Calculated properties

At the HSE06+SOC level, electrons in Zn2SeS (P-4m2) shows a 300 K Seebeck coefficient when doped to 1e+18 carriers per cubic centimeter of -269 μV/K, a 300 K Seebeck coefficient when doped to 1e+19 carriers per cubic centimeter of -104 μV/K and a 300 K Seebeck coefficient when doped to 1e+20 carriers per cubic centimeter of -27 μV/K.
At the r²SCAN level, the (101) surface of GdCo2Si2 (I4/mmm) (ending in Si over Co) shows an atom-projected moment m of the Gd atoms closest to the surface of 7.12 Bohr magnetons.
At the r²SCAN level, Zn6Ga12Al (R-3) shows a magnitude of e²qQ/h at the Al site of 12.0 MHz and a frequency of the uppermost Al NQR line of 3.59 MHz.
At the rVV10 level, antimonselite (Sb2Se3) (ε_biax = -3% in the (100) plane) shows a cell volume per atom of 28.3 A^3/atom. Experiment gives unstrained Sb2Se3 (Pnma) a volume of 27.09 Å³/atom (diffraction).
At the r²SCAN level, Sc6Au5Ga (Cmmm, #65) shows a cell volume per atom of 19.3 A^3/atom.
At the r²SCAN level, Ca2Mg2As3 (C2/m, #12) shows a Bader partial charge averaged over Ca sites of 1.44 e, a Bader partial charge averaged over Mg sites of 1.58 e and a Bader partial charge averaged over As sites of -2.02 e.
According to r²SCAN, Co2Ni7 (P-31m, #162) (remark: metallic, and in good metals electrons carry most of the heat) has a B/G ratio of 2.07, a compressional wave velocity of 6.30 km/s, a shear wave velocity of 3.42 km/s, an average sound speed v_avg of 3.81 km/s, a Debye temperature T_D of 518 K and a minimum lattice thermal conductivity κ_min of 1.5 W/m-K.
According to r²SCAN, Ti6BiN (R-3m) has a DOS at the Fermi level (SOC included) of 0.69 per eV per atom.
According to a learned potential, amorphous Si56Y44 oxynitride with 27% N has a dens. of 3.912 g cm⁻³, an atomic number density ρ_0 of 76.512 atoms/nm³ and an average cation coordination number of 5.166.
According to r2SCAN+DMFT at 600 K with a fixed double counting, Fe3Al2B2 (Cmmm) has a proportion of states on the magnetic ions at the poorer edge of the DMFT band gap, defined as 0 if the gap is absent or set by a broad band of 0.00 %.
At the r2SCAN+rVV10 level, a film of Nb3Si2(110) on Zn2SnO4(010) [spinel (110)] shows a shortest interatomic distance across the interface of 1.67 angstrom and a dipole-induced potential shift at the interface of 0.693 eV.
According to r²SCAN, KSi2O3N (P6322) has a minimum silicon–nitrogen bond distance d_min of 1.63 angstrom, a minimum silicon–oxygen bond distance d_min of 1.65 angstrom and a minimum potassium–nitrogen bond distance d_min of 2.87 angstrom.